Values from experiment

When BePo (zincblende, F-43m, 8 atoms per cell, 298 K) is measured, the conventional cell volume is 199 Å³.
When TlH7C5O2 (Iba2, 120 atoms per cell, 223 K, diffraction) is measured, the conventional cell volume is 1260 Å³.
Researchers measured ScRh3B (antiperovskite, Pm-3m, 5 atoms per cell) and found that its conventional cell volume is 68 Å³.
Researchers measured C4H4F2IN (P21/c, 48 atoms per cell, 90 K, diffraction) and found that its conventional cell volume is 638 Å³.
Researchers measured TiH12N2O4F6 (P21/c, Z = 2, diffraction) and found that its conventional cell volume is 436 Å³.
When C4H3O3N5 (P21/c, 60 atoms per cell, 293 K, diffraction) is measured, the conventional cell volume is 668 Å³.
Researchers measured SnMo6S8 (R-3, hexagonal axes, Z = 3, diffraction) and found that its conventional cell volume is 828 Å³.
Researchers measured Bi2Pt (Pa-3, Z = 4, 298 K, X-ray powder diffraction) and found that its conventional cell volume is 301 Å³.
Researchers measured ZnGeAs2 (chalcopyrite, I-42d, 16 atoms per cell) and found that its conventional cell volume is 358 Å³.
Researchers measured GeP2H18C6F4 (P21/c, Z = 2, 100 K, diffraction) and found that its conventional cell volume is 598 Å³.
When Ni3S4 (Fd-3m, Z = 8) is measured, the conventional cell volume is 850 Å³.
When Gd (hcp, P63/mmc, 2 atoms per cell, 298 K) is measured, the conventional cell volume is 66 Å³.
Researchers measured Ba2BiSbO6 (R-3, hexagonal axes, Z = 3, diffraction) and found that its conventional cell volume is 470 Å³.
Researchers measured CoSi2 (cubic, Fm-3m, 12 atoms per cell) and found that its conventional cell volume is 154 Å³.
When C10H2CuF12O4 (P-1, 29 atoms per cell, 100 K, diffraction) is measured, the conventional cell volume is 348 Å³.
Researchers measured K2Te3 (Pnma, Z = 4, diffraction) and found that its conventional cell volume is 754 Å³.